Simulation summary

With DFT (r2SCAN), we obtain for FeCo2B (Pnma) an elastic tensor component C11 of 329 GPa, an elastic tensor component C12 of 182 GPa, an elastic tensor component C13 of 159 GPa, an elastic tensor component C22 of 383 GPa, an elastic tensor component C23 of 165 GPa and an elastic tensor component C33 of 379 GPa.
With r2SCAN+rVV10, we obtain for titanium tetrafluoride (TiF4) (C2/c, #15) an rms atomic displacement of titanium per Cartesian direction at 298 K of 0.129 Å and an rms atomic displacement of fluorine per Cartesian direction at 298 K of 0.152 Å.
With hybrid DFT (HSE06), we obtain for magnesium orthogermanate (Mg2GeO4) (Fd-3m, #227) a mean atomic volume of 10.0 Å^3/atom. Experiment gives Mg2GeO4 (Fd-3m) a volume of 10.01 Å³/atom (diffraction).
Calculations on GaSiSe (R-3m, #166) with r2SCAN+D4 yield a modulus of rigidity (G) of 25 GPa and an E of 61 GPa.